r²SCAN run on CaScNi₂Si₄ [Amm2] finished: small-sphere absorption in water over the 400–700 nm range = 15 μm²/μm³, small-sphere absorption in water over the 700–1350 nm range = 9.3 μm²/μm³
HISS run on Ba₃LaO₄ [C2/m], (010) surface plane, 9.4 Å film finished: calculated Eg = 0.00 eV
r2SCAN+rVV10 run on NbC (100) grown on Er (0001) finished: work of separation W_sep = 3.04 J/m², minimum atom–atom distance between film and substrate = 2.39 Å, ΔΦ (film relative to the substrate) = 0.274 eV
r2SCAN+U run on MnWO4 [P21/c] finished: shear modulus = 83.2 GPa, Young's modulus = 213 GPa, Poisson coefficient = 0.28, mass density = 7.19 g/cm3, inverse volume compressibility = 156 GPa, universal anisotropy factor AU = 1.7; vs experiment: MnWO4 (P2/c): bulk modulus = 131 GPa (single crystal, high-pressure single-crystal diffraction of Macavei and Schulz); MnWO4 (huebnerite, P2/c): density = 7.12 g/cm³ (natural mineral)
r²SCAN run on Li₂PaPuO₆ [R3̄] finished: hole effective mass in the ab plane = 6.1 m0, effective mass of holes in the c direction = 4.1 m0
r2SCAN+rVV10 shifted to the HSE06 gap run on CsNbS₄ [C2/c] finished: n(589 nm) at 20° from the a axis = 2.28, n(589 nm) at 20° from c = 2.69, refractive index at 589 nm for light polarized along b = 3.07
r²SCAN run on RbLaSe2 [P-3m1] finished: electron effective mass m* = 0.78 m0
r²SCAN run on BaYAgF₆ [P3̄1c] finished: main component Vzz of the EFG tensor at Ag = 2.19 ×10²¹ V/m², Ag quadrupolar asymmetry parameter ηQ = 0.00, main component Vzz of the EFG tensor at Ba = -1.23 ×10²¹ V/m², Ba quadrupolar asymmetry parameter ηQ = 0.00, unsigned quadrupole coupling constant (QCC) of Ba = 7.02 MHz, max. NQR freq. (Ba) = 3.51 MHz
r2SCAN with spin–orbit coupling run on Sr2ZrO4 [Pbam], holes finished: Seebeck coefficient at 600 K and a carrier concentration of 1e+18 cm⁻³ = 768 uV/K, Seebeck coefficient at 600 K and a carrier concentration of 1e+19 cm⁻³ = 570 uV/K, Seebeck coefficient at 600 K and a carrier concentration of 1e+20 cm⁻³ = 372 uV/K, Seebeck coefficient at 600 K and a carrier concentration of 1e+21 cm⁻³ = 183 uV/K
r²SCAN run on CsSrF3 [R-3c] finished: electron effective mass m* = 0.47 m0
HSE06, with r2SCAN's spin-orbit correction run on YInS₂ [R3̄m], wavelength: 355, thickness: 2000, diameter: 50, bias: 3, gap: HSE06, bands: semilocal finished: calculated band gap energy Eg of the photodiode material = 1.52 eV
r²SCAN run on CaZn₆Ga₂ [P4/mmm] finished: intensity reflection coefficient at 450 nm = 69 %, intensity reflection coefficient at 550 nm = 64 %, intensity reflection coefficient at 633 nm = 65 %, intensity reflection coefficient at 650 nm = 65 %
r²SCAN run on Y3Au3Zn8 [C2/m] finished: ⟨q_Bader⟩(Y) = 1.72 e, ⟨q_Bader⟩(Au) = -1.35 e, ⟨q_Bader⟩(Zn) = -0.14 e
r2SCAN, against HSE06's band edges run on Bi₂(SeO₃)₂(SeO₄) [C2/c], Sb_{Bi} defect finished: donor level below the CBM = 3.61 eV, acceptor energy level EA measured from the top of the valence band = 2.75 eV, distance of the deepest charge transition level from the closer band edge = 2.25 eV, defect emission peak energy = 2.60 eV, classical capture barrier height in the configuration coordinate diagram = 1.36 eV
r²SCAN run on Sc8CO3N4 [R-3m] finished: mean Bader atomic volume of scandium = 9.0 Å³, mean Bader atomic volume of carbon = 15.9 Å³, mean Bader atomic volume of oxygen = 12.8 Å³, mean Bader atomic volume of nitrogen = 14.0 Å³
HSE06 with spin–orbit coupling run on Ba(C₂H₂O₄)(C₂O₄)·2H₂O [C2/c], electron carriers (remark: The electrons are so heavy that they may hop rather than move in bands, which the calculation assumes) finished: Seebeck coefficient at 300 K and a carrier concentration of 1e+18 cm⁻³ = -775 uV/K, Seebeck coefficient at 300 K and a carrier concentration of 1e+19 cm⁻³ = -576 uV/K, Seebeck coefficient at 300 K and a carrier concentration of 1e+20 cm⁻³ = -377 uV/K, Seebeck coefficient at 300 K and a carrier concentration of 1e+21 cm⁻³ = -172 uV/K
r²SCAN run on Mn₃Fe₂Ge₃ [P6₃/mcm] finished: incompressibility = 113 GPa
r²SCAN run on CoPt₆Zn₅ [Immm] finished: magnetic moment per atom = 0.00 μ_B/atom
r²SCAN run on Pd₈Cu₂Bi [C2/m] finished: Fermi-level density of states = 0.57 per eV per atom
r2SCAN with spin–orbit coupling run on C5H4ClN3O2 [Pnma] finished: spin-splitting energy ΔE (VB) = 0.00 meV, linear-in-k valence-band spin-splitting parameter = 0.00 eV Å, CB spin splitting = 0.00 meV, conduction-band spin-splitting coefficient α = 0.00 eV Å
r2SCAN+rVV10 run on BaAs₂S₄ [Cc] finished: energy above the hull (EAH) = 58 meV/atom, E_coh = 3.80 eV/atom, mass density = 3.66 g/cm3
r²SCAN run on ZrTi₄Zn [P4/mmm] finished: ρλ product along the least favorable axis = 17.0 ×10⁻¹⁶ Ω m²
r2SCAN+SOC run on Rh3Zn5 [Cmmm] finished: mean density of states in a window of roughly ±0.2 eV centred on EF = 0.280 states/eV per atom
HSE06 run on CaZn₃S₂Se₂ [R3m] finished: atomic volume = 24.0 Å^3/atom